DFT results

Formula & Space group & Theory & Volume per atom [Å^3/atom] & measured \\
\hline
L12 InPt3 & Pm-3m, no. 221 & HISS & 16 & volume = 15.86 Å³/atom (diffraction) \\
C28H32N2O4S4 & P-1 & r2SCAN+rVV10 & 9 & - \\